DFT results

intermetallic NiAl4 in R-3m, no. 166 by EAM (force field) (remark: without LO-TO splitting) => highest-frequency Γ mode without LO–TO splitting 287 cm-1
Zr3B4 in Immm by HSE06 hybrid DFT (remark: without LO-TO splitting) => highest-frequency Γ mode without LO–TO splitting 717 cm-1
strontium oxide SrO2 in Immm, no. 71, in the CaO2 lattice by vdW-DF2 (remark: without LO-TO splitting) => highest-frequency Γ mode without LO–TO splitting 840 cm-1; vs experiment: unstrained SrO2 (I4/mmm): highest zone-centre phonon 865 cm⁻¹ (powder, Raman)
MoSi2-type AlAu2 by PBEsol+SOC (remark: without LO-TO splitting) => highest-frequency Γ mode without LO–TO splitting 201 cm-1
Hg2Se3Te3Zn4 in P3m1, no. 156 by r2SCAN meta-GGA (remark: without LO-TO splitting) => highest-frequency Γ mode without LO–TO splitting 222 cm-1
ordered CuIn0.5Al0.5S2 in I-42m, no. 121, uniaxially strained by -4.5% along [001] by DFT (PBEsol) (remark: without LO-TO splitting) => highest-frequency Γ mode without LO–TO splitting 446 cm-1
CsCl-type CoSi in Pm-3m, no. 221, +6.75% shear deformation between [001] and [110] by r2SCAN meta-GGA (remark: without LO-TO splitting) => highest-frequency Γ mode without LO–TO splitting 363 cm-1; vs experiment: unstrained CoSi (P213): highest zone-centre phonon 420 cm⁻¹ (single crystal, infrared reflectivity)
manganese scandium tantalum oxide Mn2ScTaO6 in P21/c, no. 14 by r2SCAN+U (remark: has imaginary modes; without LO-TO splitting) => highest-frequency Γ mode without LO–TO splitting 789 cm-1